compound  symmetry  system  theory  remark  highest Γ-point phonon frequency [cm^-1]  measured
cubic TaFe<sub>2</sub>Ga  Fm-3m  -  MACE-MPA-0 (machine-learned potential)  without LO-TO splitting  248  -
HgTe  F-43m  +2.4% biaxial strain in the (001) plane, other dimensions held  SOGGA  without LO-TO splitting  101  HgTe (zinc blende, F-43m): highest zone-centre phonon = 116 cm⁻¹ (film, 1.5 K, resonant Raman scattering)
trigonal Ga<sub>4</sub>P<sub>2</sub>AsSb  P3m1  +2% uniaxial strain along [1-100], other dimensions held  PET-OMat-S (machine-learned potential)  without LO-TO splitting  337  -
monoclinic Cu<sub>2</sub>Ge(PO<sub>4</sub>)<sub>2</sub>(OH)<sub>2</sub>·4H<sub>2</sub>O  P2<sub>1</sub>/c  -  r2SCAN  without LO-TO splitting  3767  -
orthorhombic Ta<sub>4</sub>ZnPd<sub>5</sub>  Cmmm  -  PET-OMat-S (machine-learned potential)  without LO-TO splitting  203  -
rhombohedral ZnTlN<sub>3</sub>O<sub>6</sub>  R3  -  SevenNet-l3i5 (machine-learned potential)  without LO-TO splitting  1393  -
tetragonal Bi<sub>2</sub>FeAlO<sub>6</sub>  P4/mmm  -  MACE-MPA-0 (machine-learned potential)  without LO-TO splitting  593  -
orthorhombic mercury dibromide  Cmc2<sub>1</sub>  at 1.5 GPa  optB88-vdW  doubtful; without LO-TO splitting  173  -
AgAuBr2Cl2  P-1  -1.5% biaxial strain in the (001) plane  PET-MAD-S 1.6+D3(BJ) (machine-learned potential)  without LO-TO splitting  332  -
tetragonal Ir<sub>2</sub>PdZn<sub>4</sub>  I4/mmm  -  PET-OMAD-S (machine-learned potential)  without LO-TO splitting  262  -
Mo2CoB2  Immm  +1% biaxial strain in the (001) plane  PBEsol  without LO-TO splitting  621  -
tetragonal KAgC<sub>2</sub>  P4/mmm  -  PBE0  without LO-TO splitting  2055  highest zone-centre phonon = 1963 cm⁻¹ (Raman)
orthorhombic palladium(IV) fluoride  Fdd2  -  r2SCAN  without LO-TO splitting  669  -
orthorhombic carborundum  Cmmm  -  rev-vdW-DF2  without LO-TO splitting  1411  SiC (3C (zinc blende), F-43m): highest zone-centre phonon = 797.5 cm⁻¹ (292 K, FTIR reflectance)
orthorhombic RbMgAgTe<sub>2</sub>  Cmme  -  PET-MAD-S 1.6 (machine-learned potential)  without LO-TO splitting  291  -
tetragonal TiW<sub>2</sub>Al<sub>2</sub>  P4/mbm  -  PBEsol  without LO-TO splitting  516  -
orthorhombic Cs<sub>2</sub>MnP<sub>2</sub>O<sub>7</sub>  Pnma  -  r²SCAN+U  without LO-TO splitting  1200  -
triclinic Hg<sub>2</sub>InAlI<sub>4</sub>  P1  +2.25% biaxial strain in the (001) plane, other dimensions held  PBEsol  without LO-TO splitting  330  -
tetragonal MgTaAu<sub>6</sub>  P4/mmm  -  HSE06  without LO-TO splitting  211  -
orthorhombic BaAgInGa<sub>2</sub>  Imm2  -  MACE-MPA-0 (machine-learned potential)  without LO-TO splitting  142  -
AuZnGaSe3  Cm  -  PBEsol  without LO-TO splitting  258  -
monoclinic Na<sub>3</sub>In<sub>2</sub>GaO<sub>6</sub>  C2/m  -  r2SCAN  without LO-TO splitting  530  -
Au2InSn2Sb  P-4m2  -  PBEsol  without LO-TO splitting  142  -
cubic Li<sub>3</sub>Ga  Fm-3m  -2.4% biaxial strain in the (110) plane  r2SCAN  without LO-TO splitting  421  -
YSc5WO12  P1  +2% biaxial strain in the (001) plane, other dimensions held  r2SCAN  without LO-TO splitting  805  -
triclinic Zn<sub>5</sub>HgTe<sub>6</sub>  P1  -  Stillinger-Weber (force field)  doubtful: it relaxed to a cell whose proportions differ from the given one's by over 8%; without LO-TO splitting  243  -
trigonal InAl<sub>3</sub>P<sub>3</sub>Sb  P3m1  -  r2SCAN  without LO-TO splitting  451  -
monoclinic CaTe<sub>2</sub>O<sub>5</sub>  P2<sub>1</sub>/c  -  r2SCAN  without LO-TO splitting  796  -
tetragonal Ta<sub>3</sub>Cr  P4/mmm  -  SevenNet-l3i5 (machine-learned potential)  without LO-TO splitting  233  -
rhombohedral Al<sub>2</sub>B<sub>3</sub>N<sub>5</sub>  R3m  at 5 GPa  r2SCAN  without LO-TO splitting  1242  -
tetragonal CuMgF<sub>4</sub>  I4/mcm  -  r2SCAN  has imaginary modes; without LO-TO splitting  550  -
cubic LaSc<sub>3</sub>S<sub>4</sub>  Pm-3m  +0.75% biaxial strain in the (001) plane  MACE-MPA-0 (machine-learned potential)  without LO-TO splitting  346  -